{"formula": "Na2TlPuCl8", "sg": "P2/m, #10", "xc": "r2SCAN+rVV10 shifted to the HSE06 gap", "index of refraction at 589 nm along a principal axis tilted 29° from a": 1.77, "principal index of refraction at λ = 589 nm with vibration direction 32° from c": 1.88, "n (E ∥ b, λ = 589 nm)": 1.96}
{"formula": "Na2FeIO6", "sg": "P21/c", "xc": "r2SCAN shifted to the HSE06 gap", "refractive index n along [100] at λ = 589 nm": 2.18, "n (E ∥ b, λ = 589 nm)": 2.20, "refractive index n for 589 nm light polarised normal to (001)": 2.24}
{"formula": "ordered PbBr1.5Cl0.5", "sg": "C2/m, #12", "xc": "r2SCAN shifted to the HSE06 gap + spin-orbit coupling", "principal index of refraction at λ = 589 nm with vibration direction 15° from c": 2.29, "n (E ∥ b, λ = 589 nm)": 2.36, "index of refraction at 589 nm along a principal axis tilted 42° from a": 2.39}
{"formula": "Ta2Ru3Si2", "sg": "R3m, #160", "xc": "r2SCAN shifted to the HSE06 gap", "refractive index perpendicular to the c axis at 589 nm": 5.93, "n_c(589 nm)": 5.68}
{"formula": "Cs2LiVO4", "sg": "Cmc2_1, #36", "xc": "r2SCAN shifted to the HSE06 gap", "refractive index n along [100] at λ = 589 nm": 1.81, "n (E ∥ b, λ = 589 nm)": 1.80, "n_c(589 nm)": 1.82}
{"formula": "La3AtO7", "sg": "Cmcm, #63", "xc": "r2SCAN shifted to the HSE06 gap + spin-orbit coupling", "refractive index n along [100] at λ = 589 nm": 2.45, "n (E ∥ b, λ = 589 nm)": 2.46, "n_c(589 nm)": 2.67}
{"formula": "AgBePO4", "sg": "I-4", "xc": "r2SCAN shifted to the HSE06 gap", "refractive index perpendicular to the c axis at 589 nm": 1.69, "n_c(589 nm)": 1.68}
{"formula": "FeIn(AsO4)2", "sg": "I-4m2, #119", "xc": "r2SCAN+U shifted to the HSE06 gap", "refractive index perpendicular to the c axis at 589 nm": 1.99, "n_c(589 nm)": 2.12}
{"formula": "PbHfGeO5", "sg": "C2/c, #15", "xc": "r2SCAN shifted to the HSE06 gap", "index of refraction at 589 nm along a principal axis tilted 8° from a": 2.05, "n(589 nm) nearly ⊥ ab": 2.07, "n (E ∥ b, λ = 589 nm)": 2.10}
{"formula": "Na3WO4Cl", "sg": "P4/nmm, #129", "xc": "r2SCAN shifted to the HSE06 gap", "refractive index perpendicular to the c axis at 589 nm": 1.70, "n_c(589 nm)": 1.73}
{"formula": "BaTiSe3", "sg": "Cc, #9", "xc": "r2SCAN+rVV10 shifted to the HSE06 gap", "refractive index n for 589 nm light polarised normal to (001)": 3.37, "refractive index n along [100] at λ = 589 nm": 3.39, "n (E ∥ b, λ = 589 nm)": 3.59, "observed": "BaTiSe3 (P31c): refractive index 3.2 (in the basal plane, polarised FTIR with ellipsometry)"}
{"formula": "K2PO3F", "sg": "Pnma, #62", "xc": "r2SCAN shifted to the HSE06 gap", "refractive index n along [100] at λ = 589 nm": 1.49, "n (E ∥ b, λ = 589 nm)": 1.51, "n_c(589 nm)": 1.51}
{"formula": "Ac2PH2Br", "sg": "P-3m1, #164", "xc": "r2SCAN shifted to the HSE06 gap", "refractive index perpendicular to the c axis at 589 nm": 2.84, "n_c(589 nm)": 2.75}
{"formula": "RbNa2AlH6", "sg": "R3", "xc": "r2SCAN shifted to the HSE06 gap", "refractive index perpendicular to the c axis at 589 nm": 1.74, "n_c(589 nm)": 1.72}
{"formula": "C24H22Cl2N4O6", "sg": "P-1, #2", "xc": "r2SCAN+rVV10 shifted to the HSE06 gap", "index of refraction at 589 nm along a principal axis tilted 28° from a": 1.69, "principal index of refraction at λ = 589 nm with vibration direction 4° from c": 1.88, "n(589 nm) at 16° from the b axis": 2.17}
{"formula": "Mg2FeWO6", "sg": "P1, #1", "xc": "r2SCAN+U shifted to the HSE06 gap", "principal index of refraction at λ = 589 nm with vibration direction 38° from c": 2.21, "index of refraction at 589 nm along a principal axis tilted 35° from a": 2.31, "n(589 nm) at 51° from the b axis": 2.40}
{"formula": "BiInCl6", "sg": "C2, #5", "xc": "r2SCAN+rVV10 shifted to the HSE06 gap", "n(589 nm) nearly ⊥ ab": 1.97, "index of refraction at 589 nm along a principal axis tilted 3° from a": 2.03, "n (E ∥ b, λ = 589 nm)": 2.03}
{"formula": "Sr2CuRh3O8", "sg": "Cm", "xc": "r2SCAN shifted to the HSE06 gap", "n (E ∥ b, λ = 589 nm)": 1.52, "index of refraction at 589 nm along a principal axis tilted 12° from a": 1.97, "principal index of refraction at λ = 589 nm with vibration direction 24° from c": 2.31}
{"formula": "BaRuO4Cl", "sg": "P-1", "xc": "r2SCAN shifted to the HSE06 gap", "n(589 nm) at 49° from the b axis": 1.62, "refractive index at 589 nm nearly normal to the bc plane": 1.87, "principal index of refraction at λ = 589 nm with vibration direction 37° from c": 2.01}
{"formula": "LaYGeCl2", "sg": "P3m1, #156", "xc": "r2SCAN+rVV10 shifted to the HSE06 gap", "refractive index perpendicular to the c axis at 589 nm": 1.99, "n_c(589 nm)": 3.27}
{"formula": "NaCaVF6", "sg": "P42nm", "xc": "r2SCAN+U shifted to the HSE06 gap", "refractive index perpendicular to the c axis at 589 nm": 1.44, "n_c(589 nm)": 1.46}
{"formula": "Sr5Bi2Te2S6", "sg": "P-3m1, #164", "xc": "r2SCAN+rVV10 shifted to the HSE06 gap", "refractive index perpendicular to the c axis at 589 nm": 3.49, "n_c(589 nm)": 3.10}
{"formula": "Sn3(PO4)2", "sg": "P2_1/c, #14", "xc": "r2SCAN shifted to the HSE06 gap", "principal index of refraction at λ = 589 nm with vibration direction 28° from c": 1.85, "n (E ∥ b, λ = 589 nm)": 1.87, "index of refraction at 589 nm along a principal axis tilted 31° from a": 1.91}
{"formula": "CaSn3Se4", "sg": "Pm", "xc": "r2SCAN+rVV10 shifted to the HSE06 gap", "principal index of refraction at λ = 589 nm with vibration direction 25° from c": 4.02, "n (E ∥ b, λ = 589 nm)": 4.96, "index of refraction at 589 nm along a principal axis tilted 19° from a": 4.84}